First-principles data

crystal & symmetry & case & functional & result & measured \\
\hline
LiNbO3 & Pm-3m & - & PET-OMat-S (machine-learned potential) & softest optical mode frequency at q = 0 (negative if unstable) -241.7 cm⁻¹ & - \\
zinc-blende ZnS & - & (001) biaxial strain, ε = +1.5% & DFT (PBEsol) & softest optical mode frequency at q = 0 (negative if unstable) 272.4 cm⁻¹; directionally averaged lattice thermal conductivity κ_L at 300 K 41.31 W m⁻¹ K⁻¹; lattice contribution to the thermal conductivity normal to the c axis at 300 K 41.78 W m⁻¹ K⁻¹; c-axis lattice thermal conductivity at 300 K 40.37 W m⁻¹ K⁻¹; isotopically pure lattice thermal conductivity κ_pure at 300 K, averaged over x, y and z 47.16 W m⁻¹ K⁻¹ & unstrained ZnS (F-43m): thermal conductivity 27 W/(m K) (300 K); unstrained ZnS (cubic, F-43m): thermal conductivity 0.27 W/(cm K) (300 K); unstrained ZnS (zincblende, F-43m): thermal conductivity 0.26 W/(cm K) (300 K) \\